PET-OMat-S (machine-learned potential) predicts that Al5Pt [P-3m1, #164] has an atomic volume of 16 Å^3/atom.

LDA predicts that hcp Ar [P63/mmc] has an atomic volume of 30 Å^3/atom.

PET-OMat-S (machine-learned potential) gives La2PtS [R-3m] an atomic volume of 27 Å^3/atom.

r2SCAN predicts that AuPd2V [P4/mmm, #123] (under uniaxial strain of +0.75% in the [100] direction) has an atomic volume of 15 Å^3/atom.

r²SCANh gives WSnO4 [Ama2, #40] an atomic volume of 14 Å^3/atom. Experimentally, WSnO4 (Pnna) has a volume of 13.65 Å³/atom (diffraction).

BEEF-vdW predicts that ordered Hf0.25Zr0.5Ti0.25N [Pmmm, #47] has an atomic volume of 12 Å^3/atom.

r2SCAN predicts that Sn2VZr8 [Immm, #71] has an atomic volume of 22 Å^3/atom.

r²SCAN+rVV10 predicts that SnS2C2N2 [P-1, #2] has an atomic volume of 19 Å^3/atom. Experiment gives it a volume of 19.85 Å³/atom (diffraction).

r2SCAN predicts that SrCaNi4Si2 [P-6m2] has an atomic volume of 18 Å^3/atom.

r2SCAN predicts that BeOsGe [Fdd2, #43] has an atomic volume of 12 Å^3/atom.

r2SCAN predicts that Zn2MgSr3 [P4/mmm, #123] has an atomic volume of 32 Å^3/atom.

rVV10 predicts that GaAt3 [C2/m] has an atomic volume of 40 Å^3/atom.

r2SCAN gives TlCsSeO3 [P-3m1, #164] an atomic volume of 22 Å^3/atom.

r2SCAN predicts that YLi3N2 [Ia-3, #206] has an atomic volume of 12 Å^3/atom.

HSE06 predicts that CrV8 [I4/mmm, #139] has an atomic volume of 13 Å^3/atom.

r2SCAN predicts that GaZn2SrSi [I4mm, #107] has an atomic volume of 19 Å^3/atom.

r2SCAN gives AuFeZr3 [Fmmm, #69] an atomic volume of 20 Å^3/atom.

r2SCAN gives PaFeH6 [R-3m] an atomic volume of 7 Å^3/atom.

r2SCAN predicts that CuSi2P3 [Imm2, #44] (under 12 GPa) has an atomic volume of 16 Å^3/atom.

PBEsol predicts that Pb3ZnS3Se [R3m, #160] has an atomic volume of 24 Å^3/atom.

PBEsol gives MgHfIrGa [F-43m] an atomic volume of 16 Å^3/atom.

LAK gives ordered Mg1.5Zn0.5TiSiO6 [P1, #1] an atomic volume of 11 Å^3/atom.

r2SCAN gives AlY2Si3 [Fmmm, #69] an atomic volume of 20 Å^3/atom.

BLYP+D3(BJ) gives Mg5S2SeTe2 [Cm] an atomic volume of 27 Å^3/atom.

r2SCAN gives Zr2GeTe [P63/mmc] an atomic volume of 23 Å^3/atom.

HSE06 gives PdPtS2 [R-3] an atomic volume of 23 Å^3/atom.

rev-vdW-DF2 predicts that ordered Hg0.5Cd0.5Se [R3m, #160] has an atomic volume of 30 Å^3/atom.

r2SCAN predicts that ordered Rb0.5Na0.5Li3SiO4 [C2/m, #12] has an atomic volume of 11 Å^3/atom.

r2SCAN predicts that Ni2ZrSi2 [I4/mmm, #139] has an atomic volume of 14 Å^3/atom. Experimentally, it has a volume of 13.61 Å³/atom (diffraction).

HSE06 predicts that MoTiTa2P4 [P3m1, #156] has an atomic volume of 15 Å^3/atom.

PET-MAD-S 1.6 (machine-learned potential) gives Ta2O5 [Pmmn] an atomic volume of 14 Å^3/atom. In the lab, Ta2O5 (Pmmm) shows a volume of 12.73 Å³/atom (diffraction).

r²SCAN+rVV10 gives TbYH2I4 [P-6m2] an atomic volume of 27 Å^3/atom.